formula  space group  system  method  remark  volume per atom [Å^3/atom]  experiment
tetragonal Rb2PbBr2I2  I4/mmm  -  WC  -  44  -
Sc2Se3  Pnma  -  SevenNet-l3i5 (machine-learned potential)  -  22  -
Ge4S2SeTe  Cm  -  DFT-PBEsol  -  22  -
monoclinic SrMgNiPdSi2  Cm  -  PET-OMat-S (machine-learned potential)  -  19  -
Sc5PdAg4  P4/mmm  -  DFT-r2SCAN  -  20  -
orthorhombic carbon dioxide (CO2)  Pbcn  at 2 GPa  r2SCAN+D3(BJ)  -  12  CO2 (Pa-3) at ambient pressure: volume = 14.82 Å³/atom (150 K, diffraction)
tetragonal ordered Cs0.5K0.5TlSe2  I4  -  DFT-PBEsol  -  31  -
trigonal V2Se3  P-31c  -  DFT-PBEsol  doubtful: it relaxed to a cell whose proportions differ from the given one's by over 8%  18  -
monoclinic AgZn6AlTe2S6  Cm  -  DFT-r2SCAN  -  22  -
rhombohedral nickel ditelluride (NiTe2)  R-3m  -  DFT (LDA)  -  24  NiTe2 (P-3m1): volume = 22.94 Å³/atom (diffraction)
Ca3Pd2O6  C2/c  -  DFT-r2SCAN  -  13  -
Bi2HgB8N8  R-3m  -  vdW-DF3-opt2  -  14  -
cubic HgInBr  F-43m  -  vdW-DF2  -  41  -
Zr2SiS2  P4/nmm  -  DFT-r2SCAN  -  18  -
tetragonal NaLi2VSe4  I-42m  -  r2SCAN+rVV10  -  25  -
rock-salt thallium bromide  Fm-3m  -  DFT-r2SCAN  -  37  TlBr (Pm-3m): volume = 31.52 Å³/atom (diffraction)
monoclinic AgCNS  Cm  -  PET-MAD-S 1.6 (machine-learned potential)  -  23  AgCNS (C2/c): volume = 17.71 Å³/atom (diffraction)
orthorhombic Cs2MgSi  Cmcm  -  DFT-PBEsol  -  40  -
orthorhombic ordered TiTaSi0.25Ge0.75  Amm2  +1.2% biaxial strain in the (100) plane  MACE-MPA-0 (machine-learned potential)  -  17  -
GaBN2  P-6m2  -  DFT (LDA)  doubtful: it relaxed to a cell whose proportions differ from the given one's by over 8%  12  -
orthorhombic V13Ga3  Amm2  -  DFT-r2SCAN  -  14  -
orthorhombic Mg3Au2Ga3  Cmcm  -  DFT-r2SCAN  -  19  -
orthorhombic Zr3P  Pnma  -  DFT-r2SCAN  -  20  -
CH3F2NOS  P-1  -  PET-OMAD-S+D3(BJ) (machine-learned potential)  -  11  -
KLaSn2O6  I-42m  -  DFT-r2SCAN  -  13  -
tetragonal Pt3Ni2Au  P4/mmm  -  HISS  doubtful  15  -
Mg4In3Cd  P4/mmm  -  DFT-r2SCAN  -  22  -
Be2Zn2STe3  Pmm2  -  DFT-HSE06  -  23  -
orthorhombic Cr3B4  Immm  -  MACE-MPA-0 (machine-learned potential)  -  8  volume = 8.20 Å³/atom (diffraction)
orthorhombic LaIn2Sb2  Cmcm  -  r2SCAN+rVV10  -  29  -
orthorhombic Zr6AlC4  Cmcm  -  DFT-r2SCAN  -  15  -
hexagonal lithium antimonide  P6_3/mmc  +2.4% biaxial strain in the (0001) plane  PET-MAD-S 1.6 (machine-learned potential)  -  21  unstrained Li3Sb (P63/mmc): volume = 19.88 Å³/atom (diffraction)